DFT results

Mg2ZnSSe2 (Imm2) by r2SCAN -> cell volume per atom 24 Å³/atom
BaSnF6 (R-3m), +2% uniaxial strain parallel to [11-20] by LDA -> cell volume per atom 14 Å³/atom
Hf4Fe3Cu (P4/mmm) by r2SCAN -> cell volume per atom 16 Å³/atom
BaZnIn2Sn (I4mm) by r2SCAN -> cell volume per atom 28 Å³/atom
ZrNbGe (P4/nmm) by r2SCAN -> cell volume per atom 19 Å³/atom
KAgPO4 (Pna2_1) by r2SCAN -> cell volume per atom 15 Å³/atom
SrNiPN (P4/nmm) by r2SCAN -> cell volume per atom 15 Å³/atom
Cu2MoO4 (R-3) by r²SCAN+U+rVV10 -> cell volume per atom 14 Å³/atom
Sr10MnRu4O20 (I4/mmm) by r2SCAN -> cell volume per atom 14 Å³/atom
CaClI (C2/m), 0.5 GPa by HSE06+D3 -> cell volume per atom 34 Å³/atom
Zr2Si0.75Ni0.25 (I4/mcm), random alloy by r2SCAN -> cell volume per atom 19 Å³/atom
SrIrCoB2 (I-4m2) by PET-OMat-S (machine-learned potential) -> cell volume per atom 15 Å³/atom
CsYSeS (P6_3mc) by r²SCAN+rVV10 -> cell volume per atom 30 Å³/atom
NaCa14Ru(O2)16 (I4/mmm) by r2SCAN -> cell volume per atom 12 Å³/atom
Lu3S4 (C2/m) by HSE06 -> cell volume per atom 23 Å³/atom
RhPS (Pca2_1) by r2SCAN -> cell volume per atom 15 Å³/atom
ordered Sr0.5Ca0.5Mg3 (Amm2) by r2SCAN -> cell volume per atom 28 Å³/atom
Nb2Ru3IrCo2 (Pmm2) by r2SCAN -> cell volume per atom 14 Å³/atom
BaU2O7 (I4_1/amd) by r2SCAN -> cell volume per atom 15 Å³/atom
Cs7Ag4 (P3) by r2SCAN -> cell volume per atom 75 Å³/atom
La2Mg6Ge3 (P-62m) by r2SCAN -> cell volume per atom 23 Å³/atom
Hf6NiGe2 (P-62m), -0.5% uniaxial strain parallel to [0001] by HSE06 -> cell volume per atom 19 Å³/atom
LiYbP4O12 (C2/c) by r2SCAN -> cell volume per atom 12 Å³/atom [experiment: volume 12.15 Å³/atom (293 K, diffraction)]
KMgRuCl6 (P312) by r²SCAN+rVV10 -> cell volume per atom 26 Å³/atom